Computed values

* CsF$_3$Pd (P6$_3$/mmc): DFT-r2SCAN maximum local magnetic moment 1.31 μB, μ_0M_s 0.09 T
* ScBe5 (P6/mmm): phonons alone in r2SCAN, at 300 K mean free path of conduction electrons at 300 K with the r2SCAN meta-GGA 13.5 nm
* CsCl-type PdYb: r2SCAN+rVV10 cell volume per atom 20.4 Å³/atom [experimental value: volume 20.48 Å³/atom (diffraction)]
* rhombohedral lanthanum aluminum oxide: HSE06@PBE theoretical lowest direct band-gap energy E$_{dir}$ 5.789 eV [experimental value: band gap 5.6 eV (single crystal, optical measurement)]
* (110) AcPbPd$_2$ surface (Fm$\bar{3}$m): r2SCAN+rVV10 surface energy σ 0.69 J/m²
* K$_2$MgS$_4$Zr (P2/m): DFT-HSE06 theoretical E$_g$ (direct) 2.09 eV
* LiAgSnSb2 (P-4m2): DFT-PBE cell volume per atom 28.5 Å³/atom
* CsCl-type HfOs: PET-OMAD-S (machine-learned potential) longitudinal sound velocity v$_l$ (polycrystalline) 4.448 km s⁻¹, speed of sound (shear waves, polycrystal) 2.433 km s⁻¹, Debye temperature from elastic constants 315.6 K
* CeCo2Al6 (Pmma): DFT-r2SCAN cell volume per atom 16.4 Å³/atom
* pentatitanium trisilicide (I4/mcm): DFT-r2SCAN ρ 4.37 g/cm3, cohesive energy (E$_{coh}$) 5.43 eV/atom, DOS(E$_F$) 0.91 per eV per atom [experimental value: Ti5Si3 (P63/mcm): density 4.3 g/cm³]
* NbO$_{10}$Ta$_3$ (P4mm): HSE06@PBE theoretical E$_g$ 3.18 eV
* Br$_{20}$Ca$_5$Cs$_6$Tl$_4$ (P1): DFT-HSE06 theoretical E$_g$ (direct) 5.14 eV
* (010) CGeSi$_2$ surface (Cm), 5.2-Å-thick slab: PET-OMAD-S (machine-learned potential) surface energy σ 1.31 J/m²
* K2Sr2W3O12 (P1): DFT-r2SCAN bulk elastic modulus 29 GPa
* rubidium azide (P4/mmm), pressure: 8 GPa: PBE0 theoretical lowest direct band-gap energy E$_{dir}$ 5.778 eV
* SeSiTi (P4/nmm): r2SCAN+rVV10 net magnetization 0.00 μ_B/atom